First-principles data

Calculations on Mo2Ga2C [P63/mmc] (at T = 600 K) with r²SCAN yield a median mean free path of heat-carrying phonons of 9.1 nm, a median velocity of the phonons responsible for heat conduction of 2.6 km s⁻¹ and a median relaxation time of heat-carrying phonons of 3.8 ps.
Calculations on BaCaLa2Te4 [P2/m] with r2SCAN+rVV10 yield an interband ε2 at 0.5 eV of 7.5, an interband ε2 at 0.75 eV of 3.5, an interband ε2 at 1 eV of 1.6, an interband ε2 at 1.25 eV of 1.9, an interband ε2 at 1.5 eV of 2.3 and an interband ε2 at 2 eV of 1.6.
Calculations on Ca5Pb9MnSi9O33 [P-6] with r2SCAN+U yield a cell volume per atom of 15 A^3/atom. Experiment gives it a volume of 14.93 Å³/atom (diffraction).
Calculations on TaVC [P3m1] with GGA-PBEsol yield a bulk modulus K of 248 GPa.
With r²SCAN, we obtain for La2PtGa5 [Cmcm] a mean Bader charge on lanthanum atoms of 1.55 e, a mean Bader charge on platinum atoms of -1.49 e and a mean Bader charge on gallium atoms of -0.32 e.
With r2SCAN+rVV10 with HSE06 band edges, we obtain for Se on Te's site in Cd2ZnTe2Se [Cmc21] (in the growth that favours it most) a defect formation energy ΔHD,q (q = 0, EF = EV) of 0.02 eV.
Calculations on a pair made of Ga on the Zn site and an Al atom occupying a Zn lattice site in InGaZnO4 [P2/m] (modeled as an ordered alloy) with HSE06 (remark: shallow levels aren't counted) yield an equilibrium charge state over the whole gap of 2 e.
With r2SCAN+rVV10, we obtain for TlCdBr3 [Pnma] an elastic constant C44 of 12.8 GPa, an elastic constant C55 of 10.6 GPa and an elastic constant C66 of 17.8 GPa.
With LDA, we obtain for the (11-20) surface of InCrO2 [R-3m] (4.5 Å film) a work function Φ of 3.9 eV.
Calculations on CdO [R3m] with r²SCAN yield a lattice parameter along the a axis of 3.634 Å, a lattice parameter c of 26.00 Å, a mass density of 6.456 g/cm3 and an average nearest-neighbor distance of 2.203 Å. Experiment gives CdO (rock salt, Fm-3m) a density of 8.2386 g/cm³ (300 K, X-ray density).
Calculations on CrTa2O6 [C2/m] with r2SCAN+U yield a me* (DOS) of 8.2 m_e, a conduction-band effective DOS at 300 K of 5.9e+20 cm^-3, a splitting between the lowest CB and the next like-spin CB of 0.32 eV, an effective mass of holes of 25 m_e, a density of states effective mass of holes of 18 m_e and a valence-band effective DOS at 300 K of 2e+21 cm^-3.
With vdW-DF3-opt1, we obtain for ZrMo2N3 [P4/mmm] a near-Fermi-level density of states (DOS, window half-width ≈ 0.4 eV) of 0.651 states/eV per atom.
With HSE06, we obtain for p-type conduction in PrAuSn [P63mc] a S at carrier concentration 1e+18 cm⁻³ and T = 300 K of -21 μV/K, a S at carrier concentration 1e+19 cm⁻³ and T = 300 K of -21 μV/K and a S at carrier concentration 1e+20 cm⁻³ and T = 300 K of -10 μV/K.
With PBE0, we obtain for a pair made of interstitial O and a Hf atom occupying a Si lattice site in alpha-quartz SiO2 an Eb (Hf_Si (q = 0) + O_i (q = 0) ⇌ (Hf_Si–O_i) (q = 0), positive if bound) of 0.32 eV, an Eb (Hf_Si (q = 0) + O_i (q = -1) ⇌ (Hf_Si–O_i) (q = -1), positive if bound) of 0.91 eV and an Eb (Hf_Si (q = 0) + O_i (q = -2) ⇌ (Hf_Si–O_i) (q = -2), positive if bound) of 1.12 eV.
With r²SCAN, we obtain for La2Pd3P4 [P-4m2] a mean Bader charge on lanthanum atoms of 1.65 e, a mean Bader charge on palladium atoms of -0.29 e and a mean Bader charge on phosphorus atoms of -0.60 e.
Calculations on GaGeTe [R-3m] with HSE06 yield a theoretical direct band gap of 0.90 eV.
With r²SCAN, we obtain for FeIr5 [Cmmm] a mass density of 20.22 g/cm3, a decomposition energy ΔEd (compound minus competing phases) of 22 meV atom⁻¹, a cohesion energy of 6.78 eV per atom and a density of states at the Fermi level of 0.77 per eV per atom.
With r2SCAN+rVV10, we obtain for Yb3Si5(10-10) grown on As2Te3(100) a minimum atom–atom distance between film and substrate of 2.27 Å and a dipole-induced potential shift at the interface of -1.00 eV.
With r²SCAN, we obtain for V3CoNi4 [I4/mmm] a ħω_p (intraband, unscreened) of 4.00 eV, a minimum unscreened plasma energy over polarizations of 2.82 eV, a lowest-energy plasmon of 13.86 eV, a −Re(ε)/Im(ε) at a wavelength of 633 nm of 0.05, a solar absorptance at zero transmittance of 35 % and a luminous transmittance T_lum for a 10 nm thin film of 12 %.
Calculations on a B atom occupying an O lattice site in sinoite (Si2ON2) with r2SCAN with HSE06 band edges (remark: further charges may be stable) yield a zero-phonon line energy E_ZPL for capture of an electron by the defect with charge +1 of 4.20 eV, a mean phonon energy Eph for capture of an electron by the +1 charge state of 77 meV and a luminescence band width at 300 K for capture of an electron by the defect with charge +1 of 0.89 eV.
With HSE06, we obtain for Mg3CdO4 [Pmn21] a theoretical bandgap of 3.7 eV.
With r2SCAN+rVV10 shifted to the HSE06 gap, we obtain for Rb6Au2BrCl3 [C2/m] a direct optical absorption onset E_onset at 1 μm⁻¹ of 3.88 eV, a theoretical absorption edge offset above Eg of 0.24 eV, a direct optical absorption onset E_onset at 10 μm⁻¹ of 3.91 eV, an α at 589 nm (direct transitions only) of 0.00 per μm and a η_max of an ideal 0.5 μm thick solar cell (direct transitions only) of 0.1 %.
Calculations on SrMn3(CO3)4 [R32] with r2SCAN+U yield a cell volume per atom of 11 A^3/atom.
With AFQMC on cohesion (with the RPA's size correction), we obtain for Cs2As3 [Fmmm] an AFQMC atomization energy per atom of 2.60 eV per atom and a correlation fraction of the cohesive energy (E_coh^corr/E_coh) of 64 %.
With r2SCAN+U, we obtain for MnGaMoO6 [P42nm] (at T = 300 K) a lattice thermal conductivity κL of 17 W m⁻¹ K⁻¹, a lattice contribution to thermal conductivity in the isotopically pure limit of 17 W m⁻¹ K⁻¹, a phonon thermal conductivity for a grain size of 100 nm of 9.6 W m⁻¹ K⁻¹, a lattice heat diffusivity of 5.6 mm²/s, a heat capacity at constant volume (Cv) of 2.97 MJ/(m³ K) and a specific-heat-weighted anharmonic phonon linewidth in percent of frequency of 1.3.
Calculations on GeTe2 [P63/mmc] with G₀W₀@r2SCAN yield an electron IMFP at 5 eV (G0W0) of 1.0 nm, a hot-hole lifetime at 2 eV (G0W0) of 2.1 fs and an inelastic scattering length of holes at 2 eV in the G0W0 approximation of 1.0 nm.
With SOGGA, we obtain for Sc2AuGa3 [P3m1] a formation enthalpy of -0.7 eV per atom.
Calculations on Mg2CdZnTe4 [P-4m2] with PET-OMAD-S (machine-learned potential) yield a cell volume per atom of 32 A^3/atom.
Calculations on Ni5O6 [C2/m] (at T = 300 K) with r2SCAN+U yield a lattice thermal conductivity κL of an individual 100 nm crystallite along the a axis of 7.5 W m⁻¹ K⁻¹, an intragrain lattice thermal conductivity along b for a grain size of 100 nm of 7.6 W m⁻¹ K⁻¹ and a grain-interior phonon thermal conductivity parallel to c at 100 nm grain size of 6.8 W m⁻¹ K⁻¹.
Calculations on Y2Cu4GaGe3 [P-4m2] with r²SCAN yield a real part of the dielectric constant at a wavelength of 633 nm of 2.0 and an imaginary part of the dielectric constant at a wavelength of 633 nm of 18.
Calculations on Fm-3m Co2MnAl(100) on Fm-3m SrS(100) with r2SCAN+rVV10 yield a minimum atom–atom distance between film and substrate of 2.60 Å and a dipole-induced potential shift at the interface of 1.80 eV.
Calculations on Fe4Co2GeSi [P-4m2] with r²SCAN yield a saturation magnetisation μ_0M_s of 1.46 T and a spin polarization P at the Fermi energy of -35 %.